## ScPS (space group Pnma, #62)
DFT-r2SCAN results
C_abs/V of a small sphere in water (400–700 nm): 5.9 μm²/μm³
C_abs/V of a small sphere in water (700–1350 nm): 1.9 μm²/μm³

## ZnMnSiO4 (space group Cmcm, #63), (010) surface plane, terminated by half a plane of O, with Zn beneath
r²SCAN+U results
sphere-integrated magnetic moment of the topmost manganese atoms: 4.18 Bohr magnetons

## CsAg3Se2 (space group C2/m), electrons
r²SCAN + spin-orbit coupling results
remark: The undoped crystal's own electrons and holes change the coefficient by 10 μV/K or more up to 10¹⁸ per cm³ at 600 K and up to 10¹⁹ at 900 K, and the second set's often at heavier doping and lower temperature too. Those values hang on the gap, and on giving electrons and holes the same relaxation time. r2SCAN usually makes a gap too narrow. HSE06 gives these bands a gap of 0.94 eV
thermopower S with 1e+18 carriers/cm³ at 600 K: -356 uV/K
thermopower S with 1e+19 carriers/cm³ at 600 K: -202 uV/K

## Cu3In (space group P6_3/mmc, #194), start: r²SCAN
G₀W₀@r²SCAN results
hot-electron lifetime at 2 eV (G0W0): 13.5 fs
G0W0 electron inelastic scattering length at 2 eV: 16.1 nm
G0W0 quasiparticle lifetime of holes 2 eV below the Fermi level: 18.8 fs
inelastic scattering length of holes at 2 eV in the G0W0 approximation: 3.8 nm
G0W0 electron inelastic scattering length at 5 eV: 4.5 nm

## LaNbO4 (lanthanum niobate) (space group I4_1/amd, #141)
r²SCAN+rVV10 results
formation enthalpy: -3.37 eV atom⁻¹

## YFe3IrAs12 (space group R-3), temperature: 300
DFT-r2SCAN results
lattice contribution to the thermal conductivity at 300 K, maximized over direction (Boltzmann equation, r2SCAN functional): 1.65 W m-1 K-1
κL (avg., isotopically pure, 300 K, r2SCAN-BTE): 1.52 W m-1 K-1
four-phonon contribution to the total scattering rate of heat-carrying phonons at 300 K (BTE, r2SCAN): 21.0 %
mean free path above which phonons carry half of the heat at 300 K (Boltzmann transport, r²SCAN): 3.3 nm
a-axis lattice thermal conductivity at 300 K (r2SCAN, phonon BTE): 1.45 W m-1 K-1
lattice thermal cond. κ_latt ∥ b (T = 300 K, r2SCAN, Boltzmann eq.): 1.45 W m-1 K-1

## Cs2PbBr2ClI (space group I4mm, #107)
DFT-r2SCAN results
mean atomic volume: 46.2 Å^3/atom

## Cu3Au-type Ni3Sn, -1.5% (001) biaxial strain
DFT-r2SCAN results
mean atomic volume: 12.4 Å^3/atom
measured: unstrained Ni3Sn (Pm-3m): volume 13.03 Å³/atom (diffraction)

## ZrSiO4 (zirconium orthosilicate) (space group I4_1/amd, #141), (Al(Si) + Al(Si)) complex
DFT-HSE06 results
remark: the host may rearrange around Al_Si–Al_Si(+1)
binding energy (Al(Si)[0] + Al(Si)[+] -> (Al(Si)-Al(Si))[+], isolated defects minus complex): 1.11 eV

## AgBiO2 (space group C2/m, #12)
revPBE0 results
calculated band-gap energy: 3.47 eV

## TiS5 (space group Cmcm), electrons
r²SCAN + spin-orbit coupling results
remark: The undoped crystal's own electrons and holes change the coefficient by 10 μV/K or more up to 10¹⁹ per cm³ at 300 K, up to 10²⁰ at 600 K and up to 10²⁰ at 900 K, and the second set's often at heavier doping and lower temperature too. Those values hang on the gap, and on giving electrons and holes the same relaxation time. r2SCAN usually makes a gap too narrow. HSE06 gives these bands a gap of 0.06 eV
(PF/τ)_max (300 K): 12 ×10¹⁰ W/(m K² s)
(PF/τ)_max (600 K): 21 ×10¹⁰ W/(m K² s)
(PF/τ)_max (900 K): 33 ×10¹⁰ W/(m K² s)

## RbPbPS4 (space group Pnma, #62)
r²SCAN+rVV10 results
number of electrons in occupied 4p states per Rb atom: 6.0
occupied Rb 4p band centre relative to the VBM: -10.07 eV
number of electrons in occupied 6s states per Pb atom: 2.0
occupied Pb 6s band centre relative to the VBM: -6.40 eV
number of electrons in occupied 6p states per Pb atom: 1.4
number of electrons in occupied 3p states per P atom: 2.8

## LaAu8Ga4 (space group I4/mmm)
DFT-r2SCAN results
absorptive part of the interband relative permittivity at 0.5 eV: 91
absorptive part of the interband relative permittivity at 0.75 eV: 73
absorptive part of the interband relative permittivity at 1 eV: 57
absorptive part of the interband relative permittivity at 1.25 eV: 38
absorptive part of the interband relative permittivity at 1.5 eV: 30
absorptive part of the interband relative permittivity at 2 eV: 17

## Ge (germanium), point defect W(i)
r²SCAN with HSE06 band edges results
ZPL (e⁻ capture at q = +1): 0.40 eV
lattice relaxation energy for electron capture by the +1 charge state: 0.31 eV

## Ag4AuZn10 (space group C2/m, #12)
DFT-r2SCAN results
reflectance at a wavelength of 450 nm: 70 %
reflectance at a wavelength of 550 nm: 71 %
reflectance at a wavelength of 633 nm: 82 %
reflectance at a wavelength of 650 nm: 84 %

## KTlHfTiTe4 (space group P2/m, #10)
DFT-r2SCAN results
bulk modulus K: 34 GPa